crystal	space group	experimental value	functional	remark	result
HgI	I4/mmm, No. 139	band gap = 2.37 eV (at 300 K, by optical absorption, on a single crystal)	HSE06+D3	doubtful: two programs disagree under rev-vdW-DF2	calculated band gap 2.6 eV
BaGe7P12	R-3	-	r²SCAN+rVV10	-	formation energy 0.0 eV/atom
Co3MnU2Si4	P-4m2, No. 115	-	r2SCAN meta-GGA	-	formation energy -0.5 eV/atom
MgSrBaF6	P-31c, No. 163	-	r²SCAN shifted to the HSE06 gap	-	refractive index at long wavelengths 1.42; electronic permittivity 2.01; refractive index at 589 nm 1.42; birefringence at long wavelengths 0.014; birefringence at 589 nm 0.014; Abbe number 98